{"compound": "MgAg2GeS4", "space_group": "I-4", "system": "antisite Mg on the Ge sublattice", "method": "DFT-HSE06", "(+/0) donor level above the valence band [eV]": 0.23, "(+/0) donor level below the conduction band [eV]": 2.20, "(0/-) acceptor level above the valence band [eV]": 0.63, "(0/-) acceptor level below the conduction band [eV]": 1.79, "(-/2-) double acceptor level above the valence band [eV]": 1.07, "(-/2-) double acceptor level below the conduction band [eV]": 1.36}
{"compound": "TiMnSr4O8", "space_group": "Cmmm", "method": "r2SCAN+U", "computed electronic band gap [eV]": 2.13}
{"compound": "Ac4SbS3", "space_group": "C2/m", "method": "DFT-r2SCAN", "smallest eigenvalue of the plasma frequency tensor [eV]": 3.59, "intermediate-to-maximum principal plasma frequency ratio": 0.96, "total solar absorptance of a smooth, flat surface [%]": 50, "visible light transmittance of a film 200 nm thick [%]": 4, "LSPR quality factor −ε′/ε″ (λ = 555 nm)": 0.00, "reflectivity R(λ = 555 nm) [%]": 11}
{"compound": "TaCo2As2", "space_group": "P-3m1", "system": "on the lattice of TaCo2P2", "method": "DFT-HSE06", "computed electronic band gap [eV]": 0.00}
{"compound": "Zn5PdY6", "space_group": "Immm", "system": "(001) surface, Y2Zn2-terminated, with Y2PdZn beneath", "method": "DFT-r2SCAN", "specific surface energy [J/m^2]": 1.19}
{"compound": "Al8Pt4IrCo", "space_group": "C2/m", "system": "ε_biax = -2.4% in the (010) plane", "method": "DFT-r2SCAN", "V/N [Å^3/atom]": 14.4}
{"compound": "In2CuAgSe4", "space_group": "I-4", "system": "hole transport", "method": "r2SCAN+SOC", "remark": "The undoped crystal's own electrons and holes change the coefficient by 10 μV/K or more up to 10¹⁸ per cm³ at 300 K, up to 10¹⁹ at 600 K and up to 10²⁰ at 900 K, and the second set's often at heavier doping and lower temperature too. Those values, of which some even have their sign reversed, hang on the gap, and on giving electrons and holes the same relaxation time. r2SCAN usually makes a gap too narrow. HSE06 gives these bands a gap of 0.77 eV", "Seebeck coefficient at 600 K and a carrier concentration of 1e+18 cm⁻³ [uV/K]": -92, "Seebeck coefficient at 600 K and a carrier concentration of 1e+19 cm⁻³ [uV/K]": 133, "Seebeck coefficient at 600 K and a carrier concentration of 1e+20 cm⁻³ [uV/K]": 268, "Seebeck coefficient at 600 K and a carrier concentration of 1e+21 cm⁻³ [uV/K]": 124}
{"compound": "Cu2Se", "space_group": "Pn-3m", "method": "LAK", "V/N [Å^3/atom]": 24.5, "expt.": "Cu2Se (F-43m): volume = 16.60 Å³/atom (diffraction)"}